Task: estimate the PBEsol result for IrCu2Al3 (Cmmm).
Answer: cell volume per atom 13.1 Å³/atom

Task: estimate the r²SCAN+rVV10 result for ReAlSi (Imm2).
Answer: cell volume per atom 13.4 Å³/atom

Task: estimate the PBEsol result for 6H-SiC (P6_3mc) (+2.4% biaxial strain parallel to (11-20)).
Answer: cell volume per atom 10.8 Å³/atom
In the lab, unstrained SiC (6-layer polytype, P63mc) shows a volume of 10.36 Å³/atom (diffraction).

Task: estimate the r2SCAN result for Mn3Rh (C222_1).
Answer: cell volume per atom 14.1 Å³/atom

Q: What does SevenNet-l3i5+D3(BJ) (machine-learned potential) give for Ti2SnGeO8 (Immm)?
A: The cell volume per atom is 10.8 Å³/atom.

Task: estimate the r2SCAN result for NaCl (I4/mmm).
Answer: cell volume per atom 33.9 Å³/atom
In experiments on NaCl (Fm-3m), the volume is 22.42 Å³/atom (295 K, diffraction).

Task: estimate the HSEsol result for Ba2ThSnO6 (R-3).
Answer: cell volume per atom 15.7 Å³/atom

Task: estimate the PBEsol result for TiAlRu2 (P4/mmm).
Answer: cell volume per atom 13.7 Å³/atom

Task: estimate the r2SCAN result for GdAuAl3 (I4mm).
Answer: cell volume per atom 19.6 Å³/atom

Q: What does r2SCAN give for Mg3SbN (P63/mmc)?
A: The cell volume per atom is 17.8 Å³/atom.

Task: estimate the r²SCAN+rVV10 result for YMgTl (P-62m).
Answer: cell volume per atom 25.0 Å³/atom
In the lab, it shows a volume of 24.92 Å³/atom (diffraction).

Q: What does r2SCAN give for CrMnGaC (P63mc)?
A: The cell volume per atom is 11.6 Å³/atom.

Q: What does r2SCAN give for Cu4Zn3Ge (Im-3m)?
A: The cell volume per atom is 12.8 Å³/atom.

Task: estimate the PBEsol result for L12 LiAl3.
Answer: cell volume per atom 16.0 Å³/atom

Q: What does PBE give for CuZnAs (F-43m) (+1% biaxial strain parallel to (001))?
A: The cell volume per atom is 17.6 Å³/atom.

Task: estimate the PBE result for Y2Hf5O13 (P1).
Answer: cell volume per atom 12.2 Å³/atom

Q: What does rigid-ion Morse (force field) give for MgZn2O3 (I4/mmm) (uniaxial [001] strain of -2.25%)?
A: The cell volume per atom is 9.1 Å³/atom.

Task: estimate the r²SCAN+rVV10 result for P (I4_1/amd).
Answer: cell volume per atom 14.9 Å³/atom
Experimentally, P (Cmce) has a volume of 19.03 Å³/atom (293 K, diffraction).

Q: What does PBEsol give for Pt (Fm-3m) (+3% biaxial strain in the (001) plane)?
A: The cell volume per atom is 15.2 Å³/atom.
Experimentally, unstrained Pt (Fm-3m) has a volume of 15.08 Å³/atom (diffraction).

Task: estimate the PBE result for Sn2Co (I4/mcm).
Answer: cell volume per atom 18.6 Å³/atom
Measurements on it find a volume of 18.42 Å³/atom (diffraction).

Q: What does r2SCAN give for NbSbO4 (Cc)?
A: The cell volume per atom is 13.7 Å³/atom.
When NbSbO4 (Pna21) is measured, the volume is 13.47 Å³/atom (diffraction).

Q: What does PBEsol give for ordered Ba0.5Ca0.5S (P4/mmm)?
A: The cell volume per atom is 27.7 Å³/atom.

Task: estimate the r²SCAN+rVV10 result for Cs4BaCl6 (R-3c).
Answer: cell volume per atom 38.5 Å³/atom

Q: What does PBEsol give for YTaS4 (P2/c)?
A: The cell volume per atom is 21.1 Å³/atom.